Simulation summary

Ta3Pd (space group Cmmm) by r2SCAN meta-GGA => hull distance 47 meV atom⁻¹, atomization energy per atom 7.15 eV per atom, D(EF) 0.92 per eV per atom, bare Sommerfeld coefficient 8.64 mJ/(mol K²), volumetric mass density 15.77 g/cm³, heat of formation with spin-orbit effects included -0.156 eV per atom
Rh6PtAl (space group C2/m) by r2SCAN meta-GGA => hull distance 46 meV atom⁻¹, atomization energy per atom 5.51 eV per atom, D(EF) 1.11 per eV per atom, bare Sommerfeld coefficient 20.96 mJ/(mol K²), volumetric mass density 12.55 g/cm³, heat of formation with spin-orbit effects included -0.273 eV per atom
Sn4SbSeS2 (space group P2/m) by r²SCAN+rVV10 => hull distance 110 meV atom⁻¹, atomization energy per atom 3.46 eV per atom, D(EF) 0.34 per eV per atom, bare Sommerfeld coefficient 6.40 mJ/(mol K²), volumetric mass density 5.99 g/cm³, heat of formation with spin-orbit effects included -0.266 eV per atom
YZrN2 (space group P4/nmm) by r²SCAN, harmonic, at constant volume => r2SCAN harmonic phonon heat capacity at 298 K 81.2 J/(mol K)
NdCuSb2 (space group P4/nmm) by r2SCAN meta-GGA (remark: 4f levels left out) => hull distance 0.0 meV atom⁻¹, D(EF) 0.32 per eV per atom, bare Sommerfeld coefficient 3.00 mJ/(mol K²), volumetric mass density 7.78 g/cm³, heat of formation with spin-orbit effects included -0.771 eV per atom
Sr2InGe2 (space group P4/mbm) by r2SCAN meta-GGA => hull distance 56 meV atom⁻¹, atomization energy per atom 3.34 eV per atom, D(EF) 0.42 per eV per atom, bare Sommerfeld coefficient 5.00 mJ/(mol K²), volumetric mass density 5.29 g/cm³
D022 TaNi3 by r2SCAN meta-GGA => Cv (T = 50 K) 18.4 J/(mol K), Cv (T = 100 K) 56.8 J/(mol K), Cv (T = 200 K) 85.2 J/(mol K), Cv (T = 298 K) 92.8 J/(mol K), Cv (T = 600 K) 98.0 J/(mol K), Cv (T = 1000 K) 99.2 J/(mol K)
Ag3AuSn6 (space group P21/c) by r2SCAN meta-GGA => hull distance 111 meV atom⁻¹, atomization energy per atom 3.08 eV per atom, D(EF) 0.42 per eV per atom, bare Sommerfeld coefficient 9.9 mJ/(mol K²), volumetric mass density 8.65 g/cm³, heat of formation with spin-orbit effects included 0.081 eV per atom
LiNb2B6 (space group P6/mmm) by r2SCAN meta-GGA => hull distance 0.0 meV atom⁻¹, atomization energy per atom 6.38 eV per atom, D(EF) 0.22 per eV per atom, bare Sommerfeld coefficient 4.59 mJ/(mol K²), volumetric mass density 5.32 g/cm³
NiSn (space group P63/mmc), on the lattice of AuSn by PBEsol+DMFT => γ 6.392 mJ/(mol K²)
Y2ScRh5B2 (space group P4/mbm) by r2SCAN meta-GGA => hull distance 0.0 meV atom⁻¹, atomization energy per atom 6.07 eV per atom, D(EF) 0.33 per eV per atom, bare Sommerfeld coefficient 7.9 mJ/(mol K²), volumetric mass density 8.49 g/cm³
LaCu3O4 (space group Pm-3n), at 8 GPa by PBEsol+DMFT => γ 10.880 mJ/(mol K²)
IrBi3 (space group Im-3) by r²SCAN+rVV10 => hull distance 0.0 meV atom⁻¹, atomization energy per atom 3.86 eV per atom, D(EF) 0.04 per eV per atom, bare Sommerfeld coefficient 0.40 mJ/(mol K²), volumetric mass density 12 g/cm³, heat of formation with spin-orbit effects included 0.018 eV per atom
Sc6Ga2N (space group Fm-3m) by r2SCAN meta-GGA => hull distance 67 meV atom⁻¹, atomization energy per atom 4.68 eV per atom, D(EF) 0.88 per eV per atom, bare Sommerfeld coefficient 18.72 mJ/(mol K²), volumetric mass density 4.16 g/cm³
YOsSi (space group Pnma) by a learned potential, harmonic, on a structure that the potential relaxed and DFT didn't => ω_upper/ω_lower of the lowest phonon gap (MLIP, 1 if none) 1.3, MLIP zero-point energy E_ZPE 36.0 meV atom⁻¹, harmonic lattice entropy at 298 K from ML force field phonons 93.6 J/(mol K)
NiAs-type palladium monotelluride (PdTe), +0.5% biaxial strain in the (0001) plane by PBEsol+DMFT => γ 2.748 mJ/(mol K²); vs lab value: PdTe (P63/mmc): Sommerfeld coefficient 6.3 mJ/(mol K²) (below 10 K, from the heat capacity, on a polycrystal)